First-principles data

crystal; symmetry; method; spin moment of Ni [μB]; measured
Ni3TeO6; R3; MS2; 1.62; ordered moment 1.93 μB (for Ni, 1.5 K, neutron powder diffraction)